Calculated properties

We ran r2SCAN and HSE06 on GdLa15O24 (C2) (remark: signs depend on the cell's orientation) and found that its piezoelectric coefficient d14 is -0.2 pC/N, its piezoelectric coefficient d16 is -0.4 pC/N, its piezoelectric coefficient d21 is -0.1 pC/N, its piezoelectric coefficient d22 is -0.2 pC/N, its piezoelectric coefficient d23 is -0.2 pC/N and its piezoelectric coefficient d25 is 0.1 pC/N.
We ran DFT (r2SCAN) on Ni6ZrGe6 (P6/mmm) and found that its volume is 13.3 Å³/atom.
When TaBa2Li3N4 (C2/c) is calculated with hybrid DFT (HSE06), the ε_inf is 5.09, the refractive index n is 2.26, the n_max − n_min is 0.038, the sub-gap reflectivity R is 0.149 and the electronic polarizability volume is 21.2 Å³ per formula unit.
We ran DFT (r2SCAN) on CaCsHF2 (P4/mmm) and found that its elastic stiffness constant C44 is 23.02 GPa, its ν_VRH is 0.234, its longitudinal sound speed in the polycrystalline material is 4.584 km s⁻¹, its v_t (polycrystal) is 2.703 km s⁻¹ and its Debye temperature from elastic constants is 336.2 K.
We ran DFT (r2SCAN) on Sn2AlInSr3 (Imm2) and found that its shortest In–Al bond length is 2.62 Å, its shortest Al–Sn bond length is 2.73 Å, its shortest In–Sn bond length is 2.85 Å, its shortest Sr–Al bond length is 3.43 Å, its shortest Sr–Sn bond length is 3.46 Å and its shortest Sr–In bond length is 3.51 Å.
When Mn2NiCl6 (C2/m) is calculated with r2SCAN+U+rVV10, the mean Bader charge on nickel atoms is 1.17 e, the mean Bader charge on manganese atoms is 1.45 e and the mean Bader charge on chlorine atoms is -0.68 e.
When Ti4Mn3Co (P4/mmm) is calculated with DFT (r2SCAN), the interband imaginary permittivity ε″ at 0.5 eV is 55, the interband imaginary permittivity ε″ at 0.75 eV is 37, the interband imaginary permittivity ε″ at 1 eV is 34, the interband imaginary permittivity ε″ at 1.25 eV is 33, the interband imaginary permittivity ε″ at 1.5 eV is 27 and the interband imaginary permittivity ε″ at 2 eV is 23.
When the (110) AgCa5 surface (P4/mmm) (10.6 Å slab) is calculated with DFT (LDA) (remark: doubtful), the density of states within about 0.2 eV of the Fermi energy is 0.990 states/eV per atom.
We ran hybrid DFT (HSE06) on K2Li2ZrS4 (C2/m) and found that its calculated smallest direct gap is 2.22 eV and its calculated electronic band gap E_g with SOC included is 2.21 eV.
When Fe8Ge2Si9 (P-4c2) is calculated with DFT (r2SCAN), the maximum local magnetic moment is 2.46 μB, the μ_0M_s is 0.00 T and the energetic preference for ferromagnetism over the lowest-lying alternative ordering is -6 meV per magnetic atom.
When PbPu (Cmmm) is calculated with DFT (r2SCAN), the volume is 28.2 Å³/atom.
When FePd7 (Fm-3m) (+2.25% biaxial strain in the (110) plane) is calculated with SevenNet-0 (machine-learned potential), the volume is 15.5 Å³/atom.
We ran r2SCAN+rVV10 on SnIrAs (Pmn21) and found that its total magnetic moment per atom is 0.00 μ_B/atom.
When Ca3PbS4 (P4/mmm) (at 6 GPa) is calculated with DFT (r2SCAN), the relative volume change is -8.020 %.
We ran DFT (r2SCAN) on Ag2BaGeS4 (I222) and found that its elastic stiffness constant C44 is 16.8 GPa, its elastic stiffness constant C55 is 18.6 GPa and its elastic stiffness constant C66 is 23.5 GPa.
When V2InCs2F7 (I4/mmm) is calculated with r2SCAN+U, the electron DOS effective mass is 2.5 m₀, the effective density of states in the conduction band at 300 K is 9.7e+19 per cm³, the energy separation to the next conduction band of the same spin is 0.00 eV, the effective hole mass for density of states calculations is 48 m₀, the 300 K effective density of valence-band states N_V is 8.2e+21 per cm³ and the VB1–VB2 splitting in the spin channel of the VBM is 0.00 eV.
When NaPtO3 (R-3) is calculated with DFT (r2SCAN), the abs(m_spin) on Pt (SOC) is 0.30 μB, the abs(m_spin) on O (SOC) is 0.16 μB and the total spin moment M_spin with spin–orbit coupling (SOC) is 0.92 μB per formula unit.
We ran hybrid DFT (HSE06) on ZnVCaF6 (P312) (+1.2% equibiaxial strain in (0001)) and found that its total magnetic moment per atom is 0.33 μ_B/atom.
When Ga vacancy in In3GaO6 (Ia-3) is calculated with r2SCAN with HSE06 band edges (remark: further charges may be stable), the zero-phonon transition energy for electron capture by the q = +1 defect is 1.40 eV, the Franck-Condon shift d_FC for capture of an electron by a center of charge +1 is 1.60 eV, the mean phonon energy ħω for electron capture at q = +1 is 73 meV and the classical ΔE_b for nonradiative electron capture at charge +1 is 0.01 eV.
Measurements on InS (Pnnm) find a formation enthalpy of -138.1 kJ/mol (298.15 K). We ran DFT (r2SCAN) on InS (Pnnm) and found that its ΔH_f is -0.70 eV atom⁻¹.
When the (10-12) AlLaN2 surface (P3121) is calculated with r2SCAN+rVV10, the surface energy per unit area is 2.04 J/m2.
We ran DFT (r2SCAN) on NaGdF4 (I41/amd) and found that its distance to the convex hull is 25 meV atom⁻¹, its cohesive energy is 5.37 eV atom⁻¹ and its density ρ is 5.23 g/cm3.
We ran linear response in r2SCAN on Al2MgB2 (P-3m1) (spin-orbit: if heavy) and found that its EPC constant λ is 0.55.
Experimentally, GaSe (phase not stated) has a hole mass of 0.5 m_e (density-of-states, approximate value, p-type, Hall constant). Experimentally, unstrained GaSe (R3m) has a band gap of 2.1 eV (Photoluminescence). When gamma-GaSe (R3m) (under uniaxial strain of +1.5% in the [11-20] direction, other dimensions fixed) is calculated with HSE06+D3, the calculated E_g^dir is 1.736 eV and the hole effective mass (harmonic mean over directions) is 0.354 m₀.
We ran hybrid DFT (HSE06) on Al on Zr's site next to C on O's site in monoclinic ZrO2 (P21/c) (remark: the host may rearrange around Al_Zr–C_O(+5); Al_Zr–C_O(+5) may not be converged) and found that its net magnetic moment of the defect with charge +5 is 0 μB.
When gold on the palladium site (Au_{Pd}) (next to 7 Mg, 6 Pd and 1 Sn) in SnPd6Mg5 (P2/m) (substitution level 1/12) is calculated with DFT (r2SCAN), the density of states within about 0.4 eV of the Fermi energy is 0.353 states/eV per atom.
We ran DFT (r2SCAN) on W3Pt in contact with a-Al2O3 (remark: a learned potential made the glass) and found that its metal work function after separation from the dielectric is 4.543 eV and its work of adhesion W_ad for rigid separation is 2.277 J/m2.
When Nd7O17Se4Cl3 (P-1) is calculated with DFT (r2SCAN) (remark: 4f levels left out), the distance to the convex hull is 0.0 meV atom⁻¹ and the density ρ is 5.46 g/cm3.
When the (101) TiMgSc2 surface (P4/mmm) (terminated by a half layer of Ti, with Sc beneath) is calculated with DFT (r2SCAN), the sphere-integrated magnetic moment of the topmost titanium atoms is 1.48 μB.
As measured, Zn3N2 (cubic, Ia-3) has a band gap of 1.23 eV (film). We ran hybrid DFT (HSE06) on Zn3N2 (R-3c) and found that its calculated E_g^dir is 1.016 eV.
We ran DFT (r2SCAN) on PtRh3Si2 (Pmc21) and found that its ħω_p (intraband, unscreened) is 3.18 eV, its lowest of the three principal unscreened plasma energies is 2.56 eV, its lowest plasmon energy is 23.16 eV, its solar absorptance of an opaque sample is 42 %, its T_vis of a 10 nm film is 24 % and its bandwidth of hyperbolic dispersion is 0.00 eV.
We ran DFT-PBEsol on tetragonal SnSrO3 (-2.4% uniaxial strain parallel to [110]) and found that its 50th-percentile optical transition energy is 8.430 eV, its strain energy per atom is 5.602 meV atom⁻¹ and its longitudinal stress in uniaxial tension (+) or compression (−) is -5.514 GPa.